crystal	symmetry	system	method	remark	result	measured
hexagonal Au3Cr7O12	P-62m, No. 189	-	r2SCAN+U	the magnetic order is undecided	maximum local magnetic moment 2.45 Bohr magnetons; magnetisation μ0M 0.00 T; lowest energy among non-FM spin configurations, referenced to FM -37.2 meV per magnetic atom	-
tetragonal BiOAt	P4/nmm, No. 129	-	hybrid DFT (HSE06)	-	calculated electronic band gap 1.5 eV	-
rhombohedral ordered Mg0.4Hg0.2Zn0.4Te	R3m, No. 160	sheared by +4.5% between the [0001] and [11-20] axes	DFT (r2SCAN)	-	lowest optical phonon frequency at Γ (imaginary shown as negative) 16.44 cm^-1	-
Zr3Ni2RuGa3	P-62m	-	DFT (r2SCAN)	-	volume-normalised absorption cross-section of a small spherical particle in water over 400–700 nm 9.0 μm²/μm³; volume-normalised absorption cross-section of a small spherical particle in water over 700–1350 nm 4.5 μm²/μm³	-
monoclinic BaSbO3	C2/m, No. 12	-	hybrid DFT (HSE06)	-	calculated min. direct gap 2.720 eV	BaSbO3 (breathing-distorted cubic perovskite, Fm-3m): smallest direct gap 2.54 eV (powder, 300 K, diffuse reflectance spectroscopy)
monoclinic Ag2TeO4	C2/c, No. 15	-	DFT (r2SCAN)	-	mean atomic volume 14 Å³ per atom	-
trigonal Ge4Sb2Te7	-	-	r2SCAN+rVV10	-	K/G 1.37; speed of longitudinal sound waves 3.52 km/s; shear wave velocity 2.14 km/s; Debye sound velocity vD 2.37 km/s; Debye temperature (ΘD) 230 K; amorphous limit of the lattice thermal conductivity 0.46 W/(m·K)	-
RuBe2	P63/mmc	-	DFT (r2SCAN)	-	ε2^inter(3 eV) 16; ε2^inter(5 eV) 6.2	-